First-principles data

Sr2CaSbO6 (space group P21/c), (111) face
functional: r2SCAN meta-GGA
surface energy: 0.84 J/m²

Bi12GeO20 (space group I23)
functional: r2SCAN meta-GGA
remark: signs depend on the cell's orientation
ions' part of the Pockels coefficient (r41): -2.59 pm/V

C7H5NO5 (space group P-1), +1.5% biaxial strain in the (001) plane
functional: rVV10
volume: 9.8 Å³ per atom
experiment: unstrained C7H5NO5 (P-1): volume 9.91 Å³/atom (120 K, diffraction)

Zn3S2Te (space group R3m)
functional: Stillinger-Weber (force field)
shear modulus (Hill average): 36.79 GPa
Young's modulus (Hill average): 98.88 GPa
elastic constant C11: 188.5 GPa
elastic constant C12: 96.57 GPa
elastic constant C13: 68.98 GPa
elastic constant C33: 131.1 GPa

PtPS (space group Pbcn)
functional: rev-vdW-DF2
net magnetic moment: 0.00 μB per atom

Mg2Te2O7 (space group Cm), at 300 K
functional: r2SCAN meta-GGA
lattice thermal conductivity: 3.5 W/(m K)
isotopically pure lattice thermal conductivity: 3.5 W/(m K)
lattice thermal conductivity in 100 nm grains: 2.7 W/(m K)
lattice thermal diffusivity: 1.5 mm²/s
isochoric heat capacity: 2.33 MJ/(m³ K)
heat capacity weighted anharmonic linewidth percent of frequency: 2.8

YB2 (10-10) (P6/mmm) on LiB3O5 (210) (Pna21)
functional: r2SCAN+rVV10
shortest distance across: 1.39 Å

Zr5Al3 (space group P63/mcm), (10-10) face, terminated by ZrAl over Zr
functional: r2SCAN meta-GGA
work function: 3.87 eV
experiment: Zr5Al3 (phase not stated): work function 3 eV (1550 K, approximate)

RbTlSe (space group P3m1)
functional: r2SCAN+rVV10
formation energy: -0.84 eV per atom

Mo2As2P (space group Cm)
functional: HSE12
density of states within about 0.2 eV of the Fermi level: 0.195 states/eV per atom

In2Ga2Sb3As (space group P3m1), +3% biaxial strain in the (0001) plane, other dimensions held
functional: r2SCAN meta-GGA
mean distance to the nearest neighbour: 2.710 Å
shortest distance from Sb to its first shell of neighbours: 2.685 Å
longest distance from Sb to its first shell of neighbours: 2.869 Å

AgGaAl (space group I4mm)
functional: r2SCAN meta-GGA
permittivity at 633 nm (ε1): -31
permittivity at 633 nm (ε2): 23

Cs3FeF6 (space group Fm-3m)
functional: r2SCAN+U shifted to the HSE06 gap
refractive index at long wavelengths: 1.52
electronic permittivity: 2.30
refractive index at 589 nm: 1.53
Abbe number: 64
onset of direct absorption at 1 per μm: 6.36 eV
calculated onset above band gap: 1.02 eV

a-Ge0.13Sb0.14Te0.73
functional: r2SCAN+rVV10
remark: a learned potential made the glass
harmonic heat capacity (100 K): 0.174 J/(g K)
harmonic heat capacity (150 K): 0.191 J/(g K)
harmonic heat capacity (200 K): 0.198 J/(g K)
harmonic heat capacity (250 K): 0.202 J/(g K)
harmonic heat capacity (300 K): 0.204 J/(g K)
harmonic heat capacity (400 K): 0.206 J/(g K)

SrCa2Ga2 (space group P4/mbm), K substituting for Sr, 1 in 6
functional: r2SCAN+SOC
remark: doubtful
density of states within about 0.4 eV of the Fermi level: 0.655 states/eV per atom

MnCoAs2 (space group P-3m1)
functional: r2SCAN+SOC
magnetic anisotropy constant: -0.94 MJ/m³
magnetic anisotropy energy: -0.18 meV per magnetic atom
spin magnetisation: 0.81 T

W3Cr3B4 (space group Amm2)
functional: r2SCAN meta-GGA
net magnetic moment: 0.00 μB per atom

Mg0.886Zn0.114Te (space group P63mc), randomly substituted solid solution
functional: r2SCAN+rVV10
volume: 32.8 Å³ per atom

Bi2CoRuO8 (space group Cmmm)
functional: r2SCAN+U
calculated least direct gap slope with log volume: -3.10 eV
log moment slope with log volume: 0.75
hydrostatic bulk modulus: 154 GPa

In2MnZnF6 (space group Fm-3m)
functional: DFT (PBEsol)
remark: doubtful
hole mass (harmonic mean over directions): 1.983 m_e

PdPt8 (space group I4/mmm)
functional: r2SCAN meta-GGA
calculated band gap: 0.00 eV

CuRhSe2 (space group R-3m)
functional: r2SCAN meta-GGA
nearest neighbours (Cu–Se): 2.26 Å
nearest neighbours (Rh–Se): 2.49 Å

TaTcTe4 homobilayer
functional: r2SCAN+rVV10
remark: this method failed a lab check: work of separation
work of separation: 0.353 J/m²

Mg2Cd3SeTe4 (space group Cm)
functional: DFT (PBEsol)
volume: 32.3 Å³ per atom

MgHgZn2Se4 (space group I-42m)
functional: r2SCAN+rVV10 shifted to the HSE06 gap
refractive index at long wavelengths: 2.50
electronic permittivity: 6.26
refractive index at 589 nm: 2.83
birefringence at long wavelengths: 0.000
birefringence at 589 nm: 0.019
onset of direct absorption at 1 per μm: 2.02 eV

Cs3Na2NpCl9 (space group P-3m1)
functional: r2SCAN+rVV10
energy above hull: 34 meV/atom
cohesive energy: 3.71 eV/atom
density: 3.59 g/cm³
formation energy with spin-orbit coupling: -2.288 eV/atom

BiTlF6 (space group R-3)
functional: WC
calculated band gap: 2.24 eV

HfRhCuZn (space group F-43m), (110) face, 10.9 Å film
functional: HSE06 hybrid DFT
remark: doubtful: it includes the strain energy of another functional's geometry
surface energy: 1.65 J/m²

Fe3Ni (space group Cmmm), (010) face
functional: r2SCAN meta-GGA
work function: 4.71 eV

InGaAsP (space group I212121)
functional: r2SCAN meta-GGA
density: 5.003 g/cm³
mean distance to the nearest neighbour: 2.447 Å
lattice constant a: 5.790 Å
lattice constant b: 5.794 Å
lattice constant c: 11.49 Å
mean distance from the P site to its 4 nearest neighbours: 2.477 Å

ZnFeSnO4 (space group P4122)
functional: r2SCAN+U
bulk modulus: 161 GPa

CaLaMnRuO6 (space group Pc)
functional: r2SCAN+U
effective density of valence states at 300 K: 5.5e+19 per cm³
distance to the next valence band of its spin: 0.00 eV
distance to the valence top of the other spin: 0.87 eV